{"compound": "alpha-PbAlO(BO₃)", "method": "DFT (PBEsol)", "a-axis lattice constant [angstrom]": 6.960, "b [angstrom]": 5.757, "c-axis lattice parameter [angstrom]": 8.069, "measured": "a = 6.921, b = 5.713, c = 8.021 Å (295 K, powder neutron diffraction, on the paper's own axes)"}
{"compound": "hexagonal Zr₅CdPb₃", "space_group": "#193", "method": "r2SCAN meta-GGA", "a-axis lattice constant [angstrom]": 8.878, "c-axis lattice parameter [angstrom]": 5.999, "density [g/cm^3]": 9.652, "mean distance to the closest neighbouring atom [angstrom]": 2.966, "minimum first-shell coordination distance d_min of Cd [angstrom]": 2.911, "longest Cd bond length in the first coordination shell [angstrom]": 2.999}
{"compound": "orthorhombic ZrGeSeTe₃", "space_group": "#36", "system": "Cl atom occupying a Se lattice site (Cl_Se), 1 of 6 replaced", "method": "r2SCAN+D3(BJ)", "a-axis lattice constant [angstrom]": 3.927, "b [angstrom]": 16.78, "c-axis lattice parameter [angstrom]": 10.55, "mean distance between the dopant and its 3 nearest neighbours [angstrom]": 2.741, "change in average atomic volume [%]": -0.683}
{"compound": "tetragonal AgPbTeF", "space_group": "#129", "system": "under 1.5 GPa pressure", "method": "r2SCAN meta-GGA", "a-axis lattice constant [angstrom]": 4.245, "c-axis lattice parameter [angstrom]": 9.810, "density [g/cm^3]": 8.672, "mean distance to the closest neighbouring atom [angstrom]": 2.726, "minimum first-shell coordination distance d_min of F [angstrom]": 2.559, "longest F bond length in the first coordination shell [angstrom]": 2.559}
{"compound": "L12 TaRh₃", "method": "MS2", "a-axis lattice constant [angstrom]": 3.847, "measured": "a = 3.86 Å (L1_2)"}
{"compound": "CaCuP2O7", "space_group": "P21/c", "method": "PBE+D3", "a-axis lattice constant [angstrom]": 5.249, "b [angstrom]": 8.063, "c-axis lattice parameter [angstrom]": 13.268, "lattice parameter β [°]": 112.02}
{"compound": "Heusler Cu₂NiSn", "method": "OFR2", "a-axis lattice constant [angstrom]": 5.971, "measured": "a = 5.92 Å (Cu2AlMn type (L21))"}
{"compound": "akimotoite (magnesium metasilicate)", "system": "Re atom occupying a Mg lattice site (Re_Mg), 1 of 14 replaced", "method": "r2SCAN meta-GGA", "a-axis lattice constant [angstrom]": 4.731, "c-axis lattice parameter [angstrom]": 13.69, "mean distance between the dopant and its 6 nearest neighbours [angstrom]": 2.137, "change in average atomic volume [%]": 0.948}
{"compound": "monoclinic CH₇P₇O₄", "space_group": "#7", "system": "under 4.5 GPa pressure", "method": "rVV10", "a-axis lattice constant [angstrom]": 3.638, "b [angstrom]": 8.233, "c-axis lattice parameter [angstrom]": 15.46, "density [g/cm^3]": 2.156, "mean distance to the closest neighbouring atom [angstrom]": 1.496, "minimum first-shell coordination distance d_min of P [angstrom]": 1.412}
{"compound": "rhombohedral TiTa₄", "space_group": "#166", "system": "biaxial ε_∥ = -3.6%, (0001) plane", "method": "r2SCAN meta-GGA", "a-axis lattice constant [angstrom]": 4.493, "c-axis lattice parameter [angstrom]": 14.76, "density [g/cm^3]": 14.90, "mean distance to the closest neighbouring atom [angstrom]": 2.771, "minimum first-shell coordination distance d_min of Ta [angstrom]": 2.766, "longest Ta bond length in the first coordination shell [angstrom]": 2.998}
{"compound": "C15 NbCr₂", "method": "r2SCAN+D3", "a-axis lattice constant [angstrom]": 6.884, "measured": "a = 6.986 Å (MgCu2 type)"}
{"compound": "wittichenite BiCu₃S₃", "method": "r2SCAN meta-GGA", "a-axis lattice constant [angstrom]": 6.659, "b [angstrom]": 7.730, "c-axis lattice parameter [angstrom]": 10.460, "measured": "a = 6.716, b = 7.723, c = 10.395 Å (diffraction, on the paper's own axes)"}
{"compound": "Hf4PtZn", "space_group": "Cmmm", "method": "r2SCAN meta-GGA", "a-axis lattice constant [angstrom]": 4.524, "b [angstrom]": 11.37, "c-axis lattice parameter [angstrom]": 4.533, "density [g/cm^3]": 13.88, "mean distance to the closest neighbouring atom [angstrom]": 2.888}
{"compound": "In2ZrF6", "space_group": "C2/m", "system": "Cl substituting for F (site 1 of 2), 1 in 18", "method": "DFT (PBEsol)", "a-axis lattice constant [angstrom]": 7.311, "b [angstrom]": 7.696, "c-axis lattice parameter [angstrom]": 6.907, "average distance from the dopant atom to the nearest neighboring atom [angstrom]": 2.542, "change in average atomic volume [%]": 2.114}
{"compound": "half-Heusler LiCdP", "space_group": "F-43m", "method": "r2SCAN meta-GGA", "a-axis lattice constant [angstrom]": 6.092, "measured": "a = 6.087 Å (experimental value quoted from Pearson's Handbook)"}
{"compound": "rhombohedral ordered Mg₀.₂₅Cd₀.₇₅S₀.₅Se₀.₅", "space_group": "#160", "method": "r2SCAN meta-GGA", "a-axis lattice constant [angstrom]": 4.206, "c-axis lattice parameter [angstrom]": 41.37, "density [g/cm^3]": 4.587, "mean distance to the closest neighbouring atom [angstrom]": 2.563, "minimum first-shell coordination distance d_min of S [angstrom]": 2.520, "longest S bond length in the first coordination shell [angstrom]": 2.562}
{"compound": "Ag8Cu4Al15In", "space_group": "R3m", "method": "r2SCAN meta-GGA", "a-axis lattice constant [angstrom]": 5.825, "c-axis lattice parameter [angstrom]": 45.28}
{"compound": "hexagonal Hf₅Sn₃", "space_group": "#193", "method": "LAK", "a-axis lattice constant [angstrom]": 8.506, "c-axis lattice parameter [angstrom]": 5.782, "measured": "a = 8.333, c = 5.694 Å (X-ray powder diffraction)"}
{"compound": "Sr2Pt3ZnSb4", "space_group": "P-4m2", "method": "r2SCAN meta-GGA", "a-axis lattice constant [angstrom]": 4.651, "c-axis lattice parameter [angstrom]": 10.90, "density [g/cm^3]": 9.245, "mean distance to the closest neighbouring atom [angstrom]": 2.846}
{"compound": "CeY3Rh4P4", "space_group": "C2", "system": "+2% biaxial strain in the (001) plane", "method": "r2SCAN meta-GGA", "a-axis lattice constant [angstrom]": 5.704, "b [angstrom]": 14.59, "c-axis lattice parameter [angstrom]": 5.475, "density [g/cm^3]": 6.871, "mean distance to the closest neighbouring atom [angstrom]": 2.553, "minimum first-shell coordination distance d_min of Rh [angstrom]": 2.334}
{"compound": "trigonal ordered W₀.₂₅Mo₀.₇₅S₁.₅Te₀.₅", "space_group": "#156", "system": "Fe atom occupying a Mo lattice site (Fe_Mo) (site 1 of 3), 1 of 9 replaced", "method": "r2SCAN+rVV10", "a-axis lattice constant [angstrom]": 3.265, "c-axis lattice parameter [angstrom]": 25.66, "mean distance between the dopant and its 6 nearest neighbours [angstrom]": 2.338, "change in average atomic volume [%]": -0.333}
{"compound": "Hf2TiRu", "space_group": "P4/mmm", "system": "+0.75% biaxial strain in the (001) plane", "method": "r2SCAN meta-GGA", "a-axis lattice constant [angstrom]": 3.248, "c-axis lattice parameter [angstrom]": 6.973, "density [g/cm^3]": 11.42, "mean distance to the closest neighbouring atom [angstrom]": 2.840, "minimum first-shell coordination distance d_min of Hf [angstrom]": 2.795, "longest Hf bond length in the first coordination shell [angstrom]": 3.248}
{"compound": "HfTiIr4Zn2", "space_group": "I-4m2", "method": "r2SCAN meta-GGA", "a-axis lattice constant [angstrom]": 6.171, "c-axis lattice parameter [angstrom]": 12.46, "density [g/cm^3]": 15.76, "mean distance to the closest neighbouring atom [angstrom]": 2.659, "minimum first-shell coordination distance d_min of Zn [angstrom]": 2.644, "longest Zn bond length in the first coordination shell [angstrom]": 3.182}
{"compound": "half-Heusler ZrCoSb", "method": "optB86b-vdW", "a-axis lattice constant [angstrom]": 6.059, "measured": "a = 6.074 Å (300 K, powder XRD)"}
{"compound": "monoclinic MgSc₂HfN₄", "space_group": "#10", "system": "+2% [100] uniaxial strain", "method": "r2SCAN meta-GGA", "a-axis lattice constant [angstrom]": 5.572, "b [angstrom]": 3.170, "c-axis lattice parameter [angstrom]": 5.479, "density [g/cm^3]": 6.354, "mean distance to the closest neighbouring atom [angstrom]": 2.234, "minimum first-shell coordination distance d_min of Sc [angstrom]": 2.225}
{"compound": "Ag3AuCd2O8", "space_group": "P-1", "system": "-3.6% biaxial strain in the (010) plane", "method": "r2SCAN meta-GGA", "a-axis lattice constant [angstrom]": 5.687, "b [angstrom]": 6.014, "c-axis lattice parameter [angstrom]": 6.276, "density [g/cm^3]": 8.573, "mean distance to the closest neighbouring atom [angstrom]": 2.041, "minimum first-shell coordination distance d_min of Ag [angstrom]": 1.984}
{"compound": "tetragonal Mn₃Ni₂", "space_group": "#123", "method": "DFT (PBEsol)", "remark": "doubtful", "a-axis lattice constant [angstrom]": 2.752, "c-axis lattice parameter [angstrom]": 15.29, "density [g/cm^3]": 8.090, "mean distance to the closest neighbouring atom [angstrom]": 2.470}
{"compound": "monoclinic Ta₂NbRu₆Pt₃", "space_group": "#12", "method": "r2SCAN meta-GGA", "a-axis lattice constant [angstrom]": 9.472, "b [angstrom]": 5.542, "c-axis lattice parameter [angstrom]": 6.746, "density [g/cm^3]": 15.45, "mean distance to the closest neighbouring atom [angstrom]": 2.742, "lattice angle β of the conventional cell [°]": 91.03}
{"compound": "monoclinic La₄FeCuCo₂Ge₈", "space_group": "#8", "system": "under 5 GPa pressure", "method": "r2SCAN meta-GGA", "a-axis lattice constant [angstrom]": 8.503, "b [angstrom]": 8.359, "c-axis lattice parameter [angstrom]": 8.641, "density [g/cm^3]": 7.665, "mean distance to the closest neighbouring atom [angstrom]": 2.528, "minimum first-shell coordination distance d_min of Ge [angstrom]": 2.263}
{"compound": "monoclinic PtFe₅", "space_group": "#12", "system": "ferromagnetic", "method": "DFT (PBEsol)", "a-axis lattice constant [angstrom]": 9.159, "b [angstrom]": 2.862, "c-axis lattice parameter [angstrom]": 5.788, "density [g/cm^3]": 10.94, "mean distance to the closest neighbouring atom [angstrom]": 2.451, "lattice angle β of the conventional cell [°]": 108.3}
{"compound": "RhAu4", "space_group": "I4/m", "method": "r2SCAN meta-GGA", "a-axis lattice constant [angstrom]": 6.403, "c-axis lattice parameter [angstrom]": 4.082, "density [g/cm^3]": 17.68, "mean distance to the closest neighbouring atom [angstrom]": 2.850, "shortest interatomic contact [angstrom]": 2.848}
{"compound": "Sn2WMo2S10", "space_group": "P1", "method": "r2SCAN+rVV10", "a-axis lattice constant [angstrom]": 5.675, "b [angstrom]": 6.440, "c-axis lattice parameter [angstrom]": 9.159}